Formula; Space group; Theory; Result; experimental value
InP; -; BEEF-vdW; calculated direct band gap 0.44 eV; band gap 1.42 eV (zincblende, direct)
Sr2BO3Br; #164; r²SCAN; calculated direct band gap 3.79 eV; -
Sr2SeCl2; #166; HSE; "calculated direct band gap 4.74 eV; calculated electronic band gap E_g with SOC included 4.32 eV; calculated min. direct gap (incl. SOC) 4.61 eV"; -
Al2MgTe4; #111; HSE; "calculated direct band gap 2.38 eV; calculated electronic band gap E_g with SOC included 2.12 eV; calculated min. direct gap (incl. SOC) 2.12 eV"; -
TaCrO4; #65; r²SCAN+U; "calculated direct band gap 1.41 eV; calculated electronic band gap E_g with SOC included 1.39 eV"; TaCrO4 (alloy, P42/mnm): band gap 2.82 eV (UV-vis diffuse reflectance)
chalcopyrite-ordered Ga2SbAs; -; HSE; "calculated direct band gap 1.07 eV; calculated electronic band gap E_g with SOC included 0.90 eV; calculated min. direct gap (incl. SOC) 0.90 eV"; GaAs0.5Sb0.5 (alloy, F-43m): band gap 0.81 eV
Mn3Fe2TiP6O24; #1; HSE; calculated direct band gap 2.24 eV; -
TiCrCsF6; #5; HSE; calculated direct band gap 2.97 eV; -
pure-silica chabazite (SiO2); -; HSE; "calculated direct band gap 7.55 eV; calculated electronic band gap E_g with SOC included 7.55 eV"; "SiO2 (P42/mnm): optical gap 8.75 eV (single crystal, 290 K, optical absorption threshold); SiO2 (hexagonal, P3121): band gap 8.9 eV (direct)"
InGeTe3; #162; HSE; calculated direct band gap 1.30 eV; -
Cu2CdZn3Ga2S8; P1; HSE; calculated direct band gap 2.50 eV; -
CuPbAsO4; #2; HSE; "calculated direct band gap 3.41 eV; calculated electronic band gap E_g with SOC included 3.07 eV"; -
TiAmSrO4; #107; HSE; calculated direct band gap 0.85 eV; -
spinel Fe2MnO4; #227; GW (G0W0@HSE06); "calculated direct band gap 2.36 eV; calculated electronic band gap E_g with SOC included 2.37 eV; VBM splitting between the two spin channels 1.06 eV; magnitude of the conduction-band-edge exchange splitting 2.07 eV; Z factor at the valence band edge 0.75; spectral weight of the quasiparticle peak at the CBM 0.72"; Fe2MnO4 (Fd-3m): optical gap 1.5 eV (nanostructure, 6 nm, diffuse reflectance)
AlIn2Sb3; #119; HSE; "calculated direct band gap 0.94 eV; calculated electronic band gap E_g with SOC included 0.70 eV; calculated min. direct gap (incl. SOC) 0.70 eV"; -
La2NiScSe5; Cmc21; HSE; calculated direct band gap 0.37 eV; -